Simulation summary

Formula, Symmetry, System, observed, Theory, Remark, ω_max(Γ) [cm^-1]
gamma-CuBr, F-43m, at 1 GPa, "CuBr (F-43m) at ambient pressure: highest zone-centre phonon = 138 cm⁻¹ (single crystal, 80 K, Raman)", GGA-PBEsol, without LO-TO splitting, 153
B20 PtAl, P213, sheared by +0.75% between the [110] and [001] axes, -, GGA-PBEsol, without LO-TO splitting, 346
orthorhombic Sb2O5 (diantimony pentoxide), Fdd2, +1% biaxial strain parallel to (001), -, GGA-PBEsol, without LO-TO splitting, 830
KLi2F3, Immm, "+1.6% biaxial strain in the (010) plane, other dimensions held", -, GGA-PBEsol, without LO-TO splitting, 445
kotulskite (palladium monotelluride), P63/mmc, -2.4% biaxial strain parallel to (10-10), -, GGA-PBEsol, without LO-TO splitting, 213
cubic LiTaOsGe, F-43m, lattice fixed to that of LiTaOsSi, -, GGA-PBEsol, without LO-TO splitting, 451
trigonal Sn2PtSe6, P-31m, "under biaxial strain of +1.5% in the (0001) plane, other dimensions fixed", -, r2SCAN+rVV10, without LO-TO splitting, 233
In2S3, Imm2, "+2% uniaxial strain along [100], other dimensions held", "unstrained In2S3 (beta, I41/amd): highest zone-centre phonon = 368 cm⁻¹ (300 K, Raman)", GGA-PBEsol, without LO-TO splitting, 347